DFT results

## tetragonal Zn2GeS4 (I-42m, No. 121)
HSE06 hybrid DFT results
computed Eg: 3.61 eV

## PaWO4 (I-4m2)
r2SCAN+U results
computed Eg: 1.52 eV

## cubic ScRuPtGa (F-43m, No. 216)
HSE06 hybrid DFT results
computed Eg: 0.00 eV

## cubic Co3Ni (Pm-3m, No. 221), 8 GPa
mBEEF results
computed Eg: 0.00 eV

## orthorhombic SrGe6N8 (Imm2, No. 44)
HSE06 hybrid DFT results
computed Eg: 4.18 eV

## Ca2Ga2O5 (Pbcm)
HSE06 hybrid DFT results
computed Eg: 4.02 eV

## rhombohedral Ca3GeN3 (R-3, No. 148)
HSE06 hybrid DFT results
computed Eg: 1.27 eV

## Sc2C (P-3m1)
DFT-LDA results
computed Eg: 0.00 eV

## tetragonal LiKSO4 (I-4, No. 82)
SCAN results
computed Eg: 6.07 eV

## CeVO4 (I41/amd)
HSE06 hybrid DFT results
computed Eg: 2.04 eV
expt.: band gap = 1.8 eV (powder, diffuse reflectance)

## trigonal ordered CdTe0.2Se0.8 (P3m1, No. 156)
HSE06 hybrid DFT results
computed Eg: 0.84 eV
expt.: CdTe0.2Se0.8 (alloy, P63mc): band gap = 1.56 eV (film, optical absorption)

## orthorhombic AuCu3 (Pmmm, No. 47)
HSE06 hybrid DFT results
computed Eg: 0.00 eV
expt.: AuCu3 (Fm-3m): band gap = 0 eV (a metal, no gap)

## YMnW2O8 (P1)
HSE06 hybrid DFT results
computed Eg: 1.70 eV

## orthorhombic SrGd2O4 (Pnma, No. 62)
HSE06 hybrid DFT results
computed Eg: 5.07 eV

## rhombohedral ordered Sn0.3Ge0.6Si0.1 (R3m, No. 160)
HSE06 hybrid DFT results
computed Eg: 0.00 eV

## cubic KB6 (Pm-3m, No. 221)
r2SCAN0 results
computed Eg: 0.00 eV